Within r2SCAN meta-GGA, Y2B5 (space group P2_1/c) is found to have an interband ε2 (0.5 eV) of 43, an interband ε2 (0.75 eV) of 35, an interband ε2 (1 eV) of 27, an interband ε2 (1.25 eV) of 19, an interband ε2 (1.5 eV) of 15 and an interband ε2 (2 eV) of 14.
A missing Mg atom (V_Mg) in MgCd2S3 (space group Imm2) (under the most favorable growth conditions for the defect) was studied in r²SCAN with HSE06 band edges (remark: further charges may be stable), where its formation energy with Fermi level at valence band top (charge +4) equals 0.58 eV, its formation energy with Fermi level at valence band top (charge +3) equals 0.78 eV, its formation energy with Fermi level at valence band top (charge +2) equals 0.79 eV, its formation energy with Fermi level at valence band top (charge 0) equals 2.75 eV, its formation energy with Fermi level at valence band top (charge -1) equals 3.57 eV and its formation energy with Fermi level at valence band top (charge -2) equals 5.17 eV.
In the lab, SnNb2O6 (C2/c) shows a = 17.12 Å (film, 20 nm, X-ray diffraction, on the paper's own axes). foordite (SnNb2O6) was studied in revPBE, where its lattice constant a equals 17.472 Å, its lattice constant b equals 4.954 Å, its lattice constant c equals 5.740 Å and its cell angle β equals 92.49 degrees.
Within DFT (PBEsol), Na2MnSnS4 (space group I-4) is found to have a bulk modulus of 27 GPa.
Ti6RuBi2 (space group P-62m) was studied in r2SCAN meta-GGA, where its volume equals 19 Å³/atom.
Within the study of adsorption in BEEF-vdW (on RPBE's structures), the (11-20) facet of Ti3Mn2Rh (space group P-3m1) (slab: large) is found to have a spread of the adsorption energy of O over BEEF-vdW's ensemble of 0.24 eV.
Li2PmErSe4 (space group P2/m) was studied in r2SCAN meta-GGA (remark: 4f levels left out), where its energy above hull equals 5 meV/atom and its density equals 5.64 g/cm³.
As measured, Cu2SnTe3 (Imm2) has a = 4.274, b = 12.833 Å (powder XRD, on the paper's own axes). As measured, Cu2SnTe3 (cubic, F-43m) has a density of 6.29 g/cm³ (X-ray density from lattice parameters). Within r2SCAN meta-GGA, Cu2SnTe3 (space group Imm2) is found to have a lattice constant a of 4.362 Å, a lattice constant b of 12.98 Å, a lattice constant c of 6.081 Å, a density of 6.061 g/cm³, a mean distance to the nearest neighbour of 2.610 Å and a shortest distance between two atoms of 2.571 Å.
Within r²SCAN+U, MgFeTiO4 (space group P4122) is found to have a nearest neighbours (Ti–O) of 1.91 Å, a nearest neighbours (Fe–O) of 2.00 Å and a nearest neighbours (Mg–O) of 2.07 Å.
Within HSE06 hybrid DFT, a Ge-on-As substitution (Ge_As) in Hf2RhIrAs2 (space group Pm) (at (0.62, 0.5, 0.38) on the 1b Wyckoff position) is found to have a transition level above valence band (0/-1) of 0.01 eV and a transition level below conduction band (0/-1) of 0.55 eV.
Within HSE06, on the structure from r²SCAN+U, Ba2MnTiO6 (space group Fm-3m) is found to have an electronic permittivity of 6.35.
Within r2SCAN meta-GGA, K3CeNp2O9 (space group Cm) is found to have an effective density of valence states at 300 K of 8e+20 per cm³, a distance to the next valence band of its spin of 0.46 eV and a distance to the valence top of the other spin of 1.14 eV.
Ca2Ni2Si (space group Immm) was studied in r2SCAN meta-GGA, where its mean Bader basin volume (Ca) equals 14.2 Å³, its mean Bader basin volume (Ni) equals 20.9 Å³ and its mean Bader basin volume (Si) equals 23.1 Å³.
Within r²SCAN + SOC, Ag3CrO4F (space group P-43m) (remark: The undoped crystal's own electrons and holes change the coefficient by 10 μV/K or more up to 10¹⁸ per cm³ at 900 K, and the second set's often at heavier doping and lower temperature too. Those values hang on the gap, and on giving electrons and holes the same relaxation time. r2SCAN usually makes a gap too narrow. HSE06 gives these bands a gap of 2.45 eV) is found to have a undoped Seebeck coefficient with scattering by density of states (900 K) of 443 μV/K.
The (011) facet of Ta4Rh9Pt7 (space group Pm) was studied in r2SCAN meta-GGA, where its surface energy equals 2.3 J/m2.
Ba2Rh3PdBi4 (space group P-4m2) was studied in r²SCAN+rVV10, where its wavelength (dip in reflectance) equals 440 nm and its reflectance (dip in reflectance) equals 31 %.
As measured, Rh (Fm-3m) has a bulk modulus of 269 GPa. Within r2SCAN meta-GGA, Rh (space group Fm-3m) is found to have a bulk modulus of 284 GPa.
In experiments on unstrained BeS (cubic, F-43m), the density is 2.36 g/cm³ (298 K). BeS (space group P4_2/mnm) (under uniaxial strain of +0.5% in the [001] direction) was studied in r2SCAN meta-GGA, where its lattice constant a equals 5.904 Å, its lattice constant c equals 3.480 Å, its density equals 2.249 g/cm³, its mean distance to the nearest neighbour equals 2.093 Å, its shortest distance from Be to its first shell of neighbours equals 2.093 Å and its longest distance from Be to its first shell of neighbours equals 2.134 Å.
Within r2SCAN meta-GGA, MoZn (space group I4/mmm) (-2% biaxial strain in the (100) plane) is found to have a volume of 14 Å³/atom.
C14H8N6S2 (space group P-1) was studied in HSE06 hybrid DFT, where its computed band gap equals 3.5 eV.
As interstitial migration in zinc-blende BN (singly negative) was studied in HSE06 hybrid DFT (remark: this method missed its lab check), where its migration barrier (in all three dimensions) equals 6.89 eV.
Within r2SCAN meta-GGA, YCu2GeSi (space group I4mm) is found to have a states at the Fermi level of 0.23 per eV per atom.
CsMgCo2Br8 (space group P-1) was studied in r²SCAN+U+rVV10, where its quadrupole coupling size (Mg) equals 0.357 MHz, its highest NQR line (Mg) equals 0.102 MHz, its field gradient Vzz (Co) equals -2.12 ×10²¹ V/m², its field gradient's asymmetry (Co) equals 0.53, its quadrupole coupling size (Co) equals 21.6 MHz and its highest NQR line (Co) equals 4.48 MHz.
Within r²SCAN+rVV10 shifted to the HSE06 gap, NaTl2InCl6 (space group I4/m) is found to have a refractive index at long wavelengths of 1.89, an electronic permittivity of 3.57, a refractive index at 589 nm of 1.93, a birefringence at long wavelengths of 0.027, a birefringence at 589 nm of 0.029 and a Abbe number of 29.
CSe2 (space group P4_2/mnm) (pressurized to 4.5 GPa) was studied in HSE06+D3 (remark: doubtful), where its hole mass (harmonic mean over directions) equals 0.470 m_e.
HfAg (space group P4/nmm) was studied in r2SCAN meta-GGA, where its electrons outside the atoms per formula unit equals 0.08.
Within HSE06 hybrid DFT, C 1s in Nb2C (space group P-3m1) is found to have a binding energy from the Fermi level of 282.39 eV.
Within r²SCAN with HSE06 band edges, the Zn self-interstitial (Zn_i) in ordered Mg0.5Zn0.5O (space group R-3m) (under the most favorable growth conditions for the defect) (remark: further charges may be stable) is found to have a formation energy with Fermi level in mid gap of 3.26 eV.
Within r2SCAN meta-GGA, NaAg2ZnF6 (space group P2_1/c) is found to have a spin polarisation of current of -100 %.
Within rMS-RPBEl, YPt2Si (space group P63/mmc) is found to have a volume of 18 Å³/atom.
LaNiAuGe2 (space group I-4m2) was studied in r2SCAN meta-GGA, where its permittivity at 633 nm (ε1) equals 4.4 and its permittivity at 633 nm (ε2) equals 15.
Within r²SCAN+rVV10, ordered AlAs0.25P0.75 (space group Amm2) is found to have a formation energy of -0.7 eV/atom.